Calculated properties

Calculations on Ba$_{2}$PbBi$_{3}$Sb$_{2}$ (barium lead bismuth antimonide) (space group #65) with optB86b-vdW yield a net magnetic moment of 0.00 μB per atom.

Calculations on rock-salt lead sulfide with PET-MAD-S 1.6 (machine-learned potential) yield a volume of 26.8 Å³ per atom. Experimentally, it has a volume of 26.15 Å³/atom (diffraction).